DFT results

## alpha-Ti, (0001) in-plane biaxial strain of -3.6%
PBEsol results
electronic density of states near the Fermi level (within about 0.2 eV): 1.069 states/eV per atom
direction-averaged Drude plasma frequency: 3.696 eV
intraband plasma frequency ωp (E ∥ ab): 3.496 eV
c-axis Drude plasma frequency: 4.069 eV
⟨ρλ⟩ (orientational average): 12.25 10⁻¹⁶ Ω m²
basal-plane ρλ: 14.33 10⁻¹⁶ Ω m²
measured: unstrained Ti (P63/mmc): plasma energy 2.52 eV (Drude fit by eye to infrared optical constants)